First-principles data

We ran r2SCAN with spin–orbit coupling on SrAg2GeSe2S2 (No. 5) (remark: The undoped crystal's own electrons and holes change the coefficient by 10 μV/K or more up to 10¹⁸ per cm³ at 900 K, and the second set's often at heavier doping and lower temperature too. Those values hang on the gap, and on giving electrons and holes the same relaxation time. r2SCAN usually makes a gap too narrow. HSE06 gives these bands a gap of 1.09 eV) and found that its Seebeck coefficient α without doping (third most conductive axis, T = 300 K) is -381 μV K⁻¹, its Seebeck coefficient α without doping (third most conductive axis, T = 600 K) is -241 μV K⁻¹ and its Seebeck coefficient α without doping (third most conductive axis, T = 900 K) is -175 μV K⁻¹. When CaAl2Si6O16 (No. 1) is calculated with r²SCAN (remark: signs depend on the cell's orientation), the second harmonic generation (SHG) coefficient d12 is -0.04 pm/V, the second harmonic generation (SHG) coefficient d33 is 0.01 pm/V, the second harmonic generation (SHG) coefficient d32 is 0.01 pm/V and the second harmonic generation (SHG) coefficient d14 is 0.00 pm/V. When Mg2SnVO6 (No. 1) is calculated with r2SCAN+U and HSE06, the maximum longitudinal piezoelectric modulus e is 2.39 C/m2, the maximum d33 over all directions is 11.9 pC/N, the max. piezo charge constant d (shear mode) is 14.3 pC/N, the magnitude of the hydrostatic piezoelectric strain constant is 4.5 pC/N, the maximum longitudinal piezoelectric voltage coefficient g33* is 57.0 mV m/N and the max. coupling kt² is 10.2 %. We ran r2SCAN with spin–orbit coupling on Se2S (P21) and found that its electronic band gap at the r2SCAN+SOC level is 1.53 eV. When a neutral Te vacancy in distorted 1T-NbTe2 (4i site at (0.3, 0, 0.38), Te-rich conditions) is calculated with r2SCAN+rVV10, the defect formation energy (no ionic relaxation) is 2.61 eV and the ΔM_tot is 0.0 μ_B. When YIr2Si2 (I4/mmm) is calculated with r²SCAN, the mean atomic volume is 16 Å³ per atom. When YIr2Si2 (P4/nmm) is measured, the volume is 16.12 Å³/atom (293 K, diffraction). We ran r2SCAN+rVV10 on La2MgCoSb (No. 123) and found that its average La Bader charge is 1.16 e, its average Mg Bader charge is 1.40 e, its average Co Bader charge is -1.98 e and its average Sb Bader charge is -1.73 e. We ran vdW-DF3-opt2 on SrTe3 (No. 113) and found that its c33 is 66.32 GPa, its c44 is 22.28 GPa, its νH is 0.254, its polycrystalline longitudinal sound velocity is 3.226 km s⁻¹, its transverse wave speed cT in a polycrystalline solid is 1.853 km s⁻¹ and its θD from the mean sound velocity is 192.9 K.